DFT results

crystal & space group & system & observed & theory & remark & result \\
\hline
Hf2CrIn intermetallic & P4/mmm & - & - & PET-OMat-S (machine-learned potential) & without LO-TO splitting & highest optical phonon frequency at Γ 198 1/cm \\
Ga1 Ge1 Na1 S4 & P21/c & - & - & r2SCAN+rVV10 & - & K0 15 GPa \\
Bi1 Se3 Si1 & R-3 & - & - & r2SCAN+rVV10 & - & u_rms of Bi along c at 298 K 0.164 Å; Bi RMS displacement ⊥ c at 298 K 0.110 Å; u_rms of Si along c at 298 K 0.126 Å; Si RMS displacement ⊥ c at 298 K 0.105 Å; u_rms of Se along c at 298 K 0.135 Å; Se RMS displacement ⊥ c at 298 K 0.117 Å \\
Hf3Mo2Pd intermetallic & Cmmm & - & - & MACE-MPA-0 (machine-learned potential) & - & V/N 18.3 Å³/atom \\
SrPdZn2In intermetallic & Imm2 & - & - & DFT (r2SCAN) & - & ħω_p (intraband, unscreened) 5.52 eV; minimum unscreened plasma energy over polarizations 4.38 eV; energy of the lowest plasmon mode 10.39 eV; plasmonic FOM (−Re ε/Im ε) at 633 nm 1.6; solar energy absorption of an opaque layer 25 %; luminous transmittance of a 10 nm thick film 37 % \\
triple perovskite Ba3CoNb2O9 & - & at a temperature of 600 K & - & r2SCAN+U & - & lattice thermal conductivity (kL) 2.6 W/(m·K); κL (isotopically pure) 2.6 W/(m·K); lattice thermal conductivity at a grain size of 100 nm 2.3 W/(m·K); thermal diffusivity of the lattice 0.92 mm²/s; volumetric heat capacity at constant volume 2.85 MJ/(m³ K); heat-capacity-weighted anharmonic linewidth-to-frequency ratio in percent 5.0 \\
mercury indium gallium oxide (Hg4InGa7O16) & Pmc21 & - & - & r2SCAN+rVV10 & - & shear modulus G 55 GPa; modulus of elasticity in tension 142 GPa \\
potassium bismuth gold chloride (K2BiAuCl6) & P1 & - & - & r2SCAN+rVV10 & - & shortest Au–Cl bond length 2.28 Å; shortest Bi–Cl bond length 2.59 Å; shortest K–Cl bond length 3.05 Å \\
cubic Sr2CrSbO6 & - & - & Sr2CrSbO6 (P-1): ordered moment 2.368 μB (for Cr, 2 K, neutron powder diffraction) & r2SCAN+U & - & largest sphere-integrated spin magnetic moment 2.41 μ_B \\
lithium copper selenide (LiCuSe) & F-43m & - & - & SG4 & - & frequency of the lowest Γ-point optical mode (negative values denote imaginary frequencies) 134.2 1/cm \\
Eu1 O6 Sn1 Te1 & P312 & - & - & DFT (r2SCAN) & - & n(Eu 5d) per atom summed over filled states 0.7; centroid of the occupied Eu 5d PDOS (EF = 0) -6.04 eV; n(Eu 4f) per atom summed over filled states 6.8; centroid of the occupied Eu 4f PDOS (EF = 0) -0.29 eV; n(Sn 5s) per atom summed over filled states 0.7; centroid of the occupied Sn 5s PDOS (EF = 0) -9.60 eV \\
Mn1 O4 S1 & C2/c & - & - & r2SCAN+U & - & electric field gradient Vzz at Mn 12.8 ×10²¹ V/m²; EFG asymmetry (Mn) 0.03; Mn quadrupolar coupling constant CQ (absolute value) 102 MHz; highest zero-field quadrupole resonance frequency of the Mn nuclei 30.7 MHz; electric field gradient Vzz at S -0.92 ×10²¹ V/m²; EFG asymmetry (S) 0.86 \\